TM predicts that Ti3P (No. 223) has a volume per atom of 14.6 A^3/atom.
revPBE+D3 gives wurtzite MgTe (P63mc) a volume per atom of 32.4 A^3/atom. Experimentally, it has a volume of 32.42 Å³/atom (diffraction).
PBEsol predicts that TaAl8 (No. 139) has a volume per atom of 16.1 A^3/atom.
r²SCAN predicts that TiCu3Al2 (P63/mmc) has a volume per atom of 13.5 A^3/atom.
MACE-MPA-0 (machine-learned potential) gives SnMo3Se8 (No. 148) a volume per atom of 21.0 A^3/atom.
r2SCAN+rVV10 gives Li2UBr6 (No. 163) a volume per atom of 28.4 A^3/atom.
r²SCAN predicts that Nb4InC2O (No. 187) has a volume per atom of 13.7 A^3/atom.
PBEsol predicts that HfTiTa2Ge2 (No. 107) has a volume per atom of 17.3 A^3/atom.